## Ga$_{6}$Al$_{2}$Se$_{5}$S$_{3}$ (P3m1), +3% biaxial strain in the (0001) plane, other dimensions held
r2SCAN+D3(BJ) results
hole effective mass (harmonic mean over directions): 0.624 m_e
energy relative to the unstrained structure: 16.64 meV/atom
mean in-plane normal stress in the tension-positive convention: 3.696 GPa

## Y$_{2}$Cu$_{3}$Zn$_{4}$Al (P$\bar{4}$m2)
DFT-r2SCAN results
resistivity × MFP, worst axis: 18.7 ×10⁻¹⁶ Ω m²

## Sc4MgB4ON2 (R3m)
DFT-r2SCAN results
electron-phonon resistivity at 300 K along the direction of highest conductivity: 38.60 μΩ·cm

## HfZr3S8 (R-3m)
r2SCAN+SOC results
remark: The undoped crystal's own electrons and holes change the coefficient by 10 μV/K or more up to 10¹⁸ per cm³ at 900 K, and the second set's often at heavier doping and lower temperature too. Those values hang on the gap, and on giving electrons and holes the same relaxation time. r2SCAN usually makes a gap too narrow. HSE06 gives these bands a gap of 1.60 eV
ratio of a-axis electrical conductivity to relaxation time at 600 K without doping: 0.00024 ×10¹⁸ per Ω m s
ratio of a-axis electrical conductivity to relaxation time at 900 K without doping: 0.017 ×10¹⁸ per Ω m s
σ$_{c}$/τ (undoped, 600 K): 0.00029 ×10¹⁸ per Ω m s
σ$_{c}$/τ (undoped, 900 K): 0.018 ×10¹⁸ per Ω m s

## LaZrIr$_{2}$Al (I$\bar{4}$m2)
DFT-r2SCAN results
average volume of lanthanum atoms by Bader partitioning: 21.4 Å3
average volume of zirconium atoms by Bader partitioning: 14.3 Å3
average volume of iridium atoms by Bader partitioning: 29.9 Å3
average volume of aluminum atoms by Bader partitioning: 8.4 Å3

## Ru$_{2}$FeSi (P4/mmm)
DFT-r2SCAN results
bare plasma frequency ω$_{pl}$: 4.91 eV
v$_{F}$,rms: 5.74 ×10⁵ m/s
figure of merit ρ$_{0λ}$: 13.2 ×10⁻¹⁶ Ω m²
minimum plasma frequency: 2.32 eV
highest plasma frequency ω$_{p}$ in any direction: 5.79 eV
product of resistivity and electron mean free path along the most favourable axis: 9.53 ×10⁻¹⁶ Ω m²

## Th$_{6}$Cd$_{7}$ (Pbam)
DFT-r2SCAN results
mean atomic volume: 26.6 Å^3/atom
observed: volume 27.00 Å³/atom (diffraction)

## Y$_{2}$O$_{2}$Te (I4/mmm)
r2SCAN+rVV10 results
calculated density: 5.91 g/cm³
signed distance to the hull of all other phases (positive above): -128 meV/atom
energy of cohesion: 6.68 eV/atom

## HfMoSn$_{4}$ (I4/mcm)
DFT-r2SCAN results
average volume of hafnium atoms by Bader partitioning: 16.4 Å3
average volume of molybdenum atoms by Bader partitioning: 18.6 Å3
average volume of tin atoms by Bader partitioning: 25.2 Å3

## Ba4GeSb4 (P-43n)
DFT-HSE06 results
calculated VBM–CBM gap: 0.93 eV

## ScZr$_{2}$Se (Cmcm)
DFT-r2SCAN results
resistivity × MFP, worst axis: 131 ×10⁻¹⁶ Ω m²

## W$_{3}$Rh (Fm$\bar{3}$m)
MS2 results
mean atomic volume: 15.3 Å^3/atom

## SrLaO (C2/m), (20$\bar{1}$) facet, O-terminated, with SrLa beneath
r2SCAN+rVV10 results
tensile surface stress τ averaged over in-plane directions: 0.4 N/m

## Cu2Ga (R3m), (11-20) surface, another cut
DFT-PBEsol results
surface energy: 1.37 J m-2

## orthorhombic SrHfO$_{3}$ (Pnma), Hf$_{Sr}$ center, in the growth that favours it most
r2SCAN with HSE06 band edges results
defect formation energy of the +2 charge state for E$_{F}$ at the valence band edge: -7.13 eV
defect formation energy of the +1 charge state for E$_{F}$ at the valence band edge: -1.99 eV
defect formation energy of the -1 charge state for E$_{F}$ at the valence band edge: 9.06 eV
defect formation energy of the -2 charge state for E$_{F}$ at the valence band edge: 14.67 eV

## C22H24N2NiO8 (P-1)
r2SCAN+rVV10 results
main component V$_{zz}$ of the EFG tensor at N: -7.00 ×10²¹ V/m²
(V$_{xx}$ − V$_{yy}$)/V$_{zz}$ at the N site: 0.22
size of the N NMR quadrupolar coupling C$_{Q}$: 3.46 MHz
position of the highest-frequency peak in the nitrogen NQR spectrum: 2.79 MHz
main component V$_{zz}$ of the EFG tensor at Ni: -2.46 ×10²¹ V/m²
(V$_{xx}$ − V$_{yy}$)/V$_{zz}$ at the Ni site: 0.89

## MgSnTeO$_{6}$ (P$\bar{3}$1c), 119Sn Mössbauer spectrum
DFT-r2SCAN results
Sn isomer shift δ (vs. CaSnO$_{3}$ or SnO$_{2}$): -0.01 mm/s
tin quadrupole splitting Δ: 0.01 mm/s
main component V$_{zz}$ of the EFG tensor at Sn: -0.152 ×10²¹ V/m²
(V$_{xx}$ − V$_{yy}$)/V$_{zz}$ at the Sn site: 0.00

## V5Ge2Si (I4/mcm)
DFT-r2SCAN results
remark: metallic, and in good metals electrons carry most of the heat
bulk/shear modulus ratio: 1.28
longitudinal sound velocity v$_{L}$: 6.87 km s⁻¹
shear wave velocity: 4.25 km s⁻¹
average elastic wave velocity v$_{m}$: 4.69 km s⁻¹
Debye temp.: 587 K
theoretical minimum κ$_{L}$: 1.5 W m-1 K-1

## Zn$_{2}$GaAl$_{8}$ (C2/m)
DFT-r2SCAN results
wavelength at the reflectance minimum: 720 nm
R$_{min}$ at the reflectivity dip: 81 %

## Sc$_{2}$AsO$_{2}$ (I4/mmm)
DFT-r2SCAN results
O 2p electron count per atom (filled states): 4.9
occupied O 2p band center relative to the Fermi level: -4.64 eV

## MgZrTeO$_{6}$ (P312), +3% biaxial strain in the (11-20) plane, other dimensions held
PET-MAD-S 1.6+D3(BJ) (machine-learned potential) results
lowest q = 0 optical phonon frequency ν$_{opt}$ (minus sign if imaginary): 79.77 cm-1

## Y$_{4}$CuTe$_{8}$ (Pc)
r2SCAN+rVV10 results
enthalpy of formation: -1.29 eV/atom

## Y2MnCoSi2 (P-4m2)
DFT-r2SCAN results
real permittivity ε′ at 633 nm: 2.6
optical dielectric constant (imaginary part, 633 nm): 17

## Cu(110)–1L-antimonene interface
r2SCAN+rVV10 with HSE06 band edges results
remark: this method failed a lab check: a barrier's change between two contacts, against spectra
electron Schottky barrier: 0.632 eV
hole Schottky barrier: 0.838 eV